First-principles data

* Cl8InNaSr2 (space group P2/m, no. 10): HSE06 hybrid DFT theoretical least direct gap 4.94 eV, theoretical band gap with spin-orbit coupling 4.84 eV
* amorphous Ge49Se51: r2SCAN+rVV10 (remark: a learned potential made the glass) density 4.755 g/cm³, Young's modulus 29.475 GPa, mean coordination 2.990, mean bond length 2.493 Å, formation energy -0.127 eV/atom
* sodium lutetium sulfide (space group R-3m, no. 166), +3% biaxial strain in the (0001) plane: r2SCAN meta-GGA lattice constant a 4.002 Å, lattice constant c 19.45 Å, density 4.841 g/cm³, mean distance to the nearest neighbour 2.774 Å, shortest distance from S to its first shell of neighbours 2.722 Å, longest distance from S to its first shell of neighbours 2.930 Å [measured: unstrained NaLuS2 (R-3m): a = 3.891, c = 19.85 Å (300 K, diffraction)]
* GaNiPu (space group P-62m, no. 189): r2SCAN meta-GGA theoretical band gap with spin-orbit coupling 0.00 eV
* D022-scandium trialuminide (space group I4/mmm, no. 139): r2SCAN meta-GGA unscreened plasma energy of free electrons 6.20 eV, least unscreened plasma energy over polarisations 5.84 eV, lowest plasmon 15.42 eV, sunlight absorbed by an opaque piece 39 %, daylight through a 10 nm film 20 %, width of hyperbolic range 0.00 eV
* BLiTi (space group Cmcm, no. 63): r2SCAN meta-GGA density 2.715 g/cm³, mean distance to the nearest neighbour 2.275 Å, lattice constant a 3.289 Å, lattice constant b 16.37 Å, lattice constant c 2.982 Å, mean distance from the Li site to its 10 nearest neighbours 2.908 Å
* CHf4N (space group I41md, no. 109): r2SCAN meta-GGA reflectance (450 nm) 37 %, reflectance (550 nm) 42 %, reflectance (633 nm) 45 %, reflectance (650 nm) 46 %
* Cl2HPa (space group R3m, no. 160): r2SCAN+rVV10 formation energy -1.60 eV per atom
* Br5MnSrTl (space group C2/c, no. 15): r2SCAN+U+rVV10 shifted to the HSE06 gap refractive index at long wavelengths 1.82, electronic permittivity 3.32, refractive index at 589 nm 1.87, birefringence at long wavelengths 0.052, birefringence at 589 nm 0.058, Abbe number 26
* HgMgSe2 (space group Cm, no. 8): r2SCAN+rVV10 energy above hull 35 meV/atom, cohesive energy 2.82 eV/atom, density 5.79 g/cm³, formation energy with spin-orbit coupling -0.833 eV/atom
* RhSb (space group Pnma, no. 62): r2SCAN meta-GGA formation energy -0.52 eV per atom
* AsSnY2 (space group Cmcm, no. 63): r2SCAN+rVV10 elastic constant (C11) 126 GPa, elastic constant (C12) 36.5 GPa, elastic constant (C13) 68.7 GPa, elastic constant (C22) 169 GPa, elastic constant (C23) 23.7 GPa, elastic constant (C33) 131 GPa
* terbium(III) telluride (space group Fddd, no. 70): HSE06 hybrid DFT (remark: 4f levels left out) theoretical band gap 1.19 eV
* Ba6S5Te (space group C2/m, no. 12), neutral Ba vacancy defect (Vac_Ba) (site 2 of 2), 36-atom cell: HSEsol theoretical widest gap near the Fermi level 2.256 eV, net spin moment of the cell 2 μB, largest spin moment on one atom 0.631 μB
* As3GaIn2(100) surface (space group Cmc21, no. 36), 8.2 Å film: r2SCAN+D3(BJ) surface energy 0.65 J/m²
* film of P-3m1 Ca(OH)2(0001) on P42/mnm RuO2(100): r2SCAN+rVV10 (remark: this method missed its lab check) static permittivity of the film's bulk crystal along the normal 4.34, electronic permittivity of the film's bulk crystal along the normal 2.49
* CsTi2SbO6 (space group P-1), (001) surface: r2SCAN meta-GGA surface energy 0.05 J/m²
* BaInLaSe4 (space group P21/m, no. 11): r2SCAN+rVV10 formation energy -1.75 eV per atom
* CsGeO5Pa (space group C2/c, no. 15): r2SCAN shifted to the HSE06 gap + spin-orbit coupling refractive index at long wavelengths 1.82, electronic permittivity 3.32, refractive index at 589 nm 1.85, birefringence at long wavelengths 0.048, birefringence at 589 nm 0.050, Abbe number 40
* Sr6HoSc(BO3)6 (space group R-3): r2SCAN meta-GGA isochoric specific heat at 298 K 0.499 J/(g K)
* La2CoMnO6 (space group C2/m): r2SCAN+U energy above hull 0.0 meV/atom, density 6.87 g/cm³
* O5SnW (space group C2, no. 5), +3% uniaxial strain along [010], other dimensions held: r2SCAN meta-GGA (remark: doubtful) energy relative to the unstrained cell 6.176 meV/atom
* GeLa2Se (space group C2/c, no. 15): r2SCAN+rVV10 nearest neighbours (La–Ge) 3.06 Å, nearest neighbours (La–Se) 3.11 Å
* Hf3NiN (space group Cmcm): GGA-PBEsol volume 15.2 Å³ per atom